First-principles data

tetragonal Fe₂Co₂PtNi₃ (P4mm) by MACE-MPA-0 (machine-learned potential) => lowest optical phonon frequency at Γ (imaginary shown as negative) 113.5 cm^-1
cubic TiWRuAl (F-43m) by PET-MAD-S 1.6 (machine-learned potential) => lowest optical phonon frequency at Γ (imaginary shown as negative) 121.6 cm^-1
trigonal Mg₃Sb₂ (P-3m1) by DFT (PBEsol) => lowest optical phonon frequency at Γ (imaginary shown as negative) 73.39 cm^-1
fluorite-type SrCl2 (Fm-3m), +1% biaxial strain in the (001) plane by DFT (PBEsol) => lowest optical phonon frequency at Γ (imaginary shown as negative) 138.0 cm^-1, mean κ_lat (T = 300 K) 2.504 W m-1 K-1, in-plane (⊥ c) lattice thermal conductivity at 300 K 2.500 W m-1 K-1, c-axis phonon thermal conductivity κph at T = 300 K 2.512 W m-1 K-1, average lattice thermal conductivity of the isotopically pure crystal at 300 K 2.521 W m-1 K-1 [measured: unstrained SrCl2 (Fm-3m): thermal conductivity = 2.2074 W/(m K) (ceramic, 299.01 K, hot pressed with 3 vol% TiO2, corrected for TiO2 and radiation, radial heat flow), thermal conductivity = 2.11 W/(m K) (ceramic, 300 K, hot-pressed, impure, corrected for 3 vol% TiO2 opacifier)]
half-Heusler TiCoSb (F-43m), pressure: 4 GPa by DFT (PBEsol) => lowest optical phonon frequency at Γ (imaginary shown as negative) 248.2 cm^-1, mean κ_lat (T = 300 K) 28.38 W m-1 K-1, average lattice thermal conductivity of the isotopically pure crystal at 300 K 29.08 W m-1 K-1 [measured: TiCoSb (F-43m) at ambient pressure: thermal conductivity = 25 W/(m K) (300 K)]
tetragonal HfVCSi (P4/mmm) by r2SCAN meta-GGA => lowest optical phonon frequency at Γ (imaginary shown as negative) -264.2 cm^-1
CaF2-type CoSi₂, pressure: 5 GPa by r2SCAN meta-GGA => lowest optical phonon frequency at Γ (imaginary shown as negative) 356.6 cm^-1, electron-phonon coupling strength λ 0.371, electron mean free path at 300 K 11.87 nm
cubic SrF₂ (Fm-3m) by DFT (PBEsol) => lowest optical phonon frequency at Γ (imaginary shown as negative) 216.6 cm^-1, mean clamped-ion dielectric constant 2.280, orientationally averaged refractive index in the long-wavelength limit 1.510, signed birefringence (nε − nω) 0.000 [measured: electronic permittivity = 2.08 (fluorite), refractive index = 1.438 (at 589 nm, 298 K)]
tetragonal GeScGaS₄ (I-4m2) by PET-MAD-S 1.6 (machine-learned potential) => lowest optical phonon frequency at Γ (imaginary shown as negative) -110.0 cm^-1
Sn2GeSi (P-4m2) by DFT-LDA => lowest optical phonon frequency at Γ (imaginary shown as negative) 62.81 cm^-1
cubic NbZn₂ (Fd-3m) by DFT (PBE) => lowest optical phonon frequency at Γ (imaginary shown as negative) 98.84 cm^-1
tetragonal TiAgCu₂ (I-4m2) by DFT (PBEsol) => lowest optical phonon frequency at Γ (imaginary shown as negative) 143.4 cm^-1, ρph(300 K) in the ab plane 27.38 μΩ cm, phonon resistivity ρph parallel to c at T = 300 K 61.00 μΩ cm, electron-phonon coupling strength λ 0.387, electron mean free path at 300 K 3.766 nm
tetragonal RuCoNiCu (I-4m2) by SevenNet-0 (machine-learned potential) => lowest optical phonon frequency at Γ (imaginary shown as negative) 141.0 cm^-1
trigonal CoAgAl₃ (P3m1) by r2SCAN meta-GGA => lowest optical phonon frequency at Γ (imaginary shown as negative) 147.8 cm^-1
WTaCSi (P3m1) by PET-MAD-S 1.6 (machine-learned potential) => lowest optical phonon frequency at Γ (imaginary shown as negative) 134.7 cm^-1
rhombohedral CaTiO₃ (R3m) by DFT (PBE) => lowest optical phonon frequency at Γ (imaginary shown as negative) 52.73 cm^-1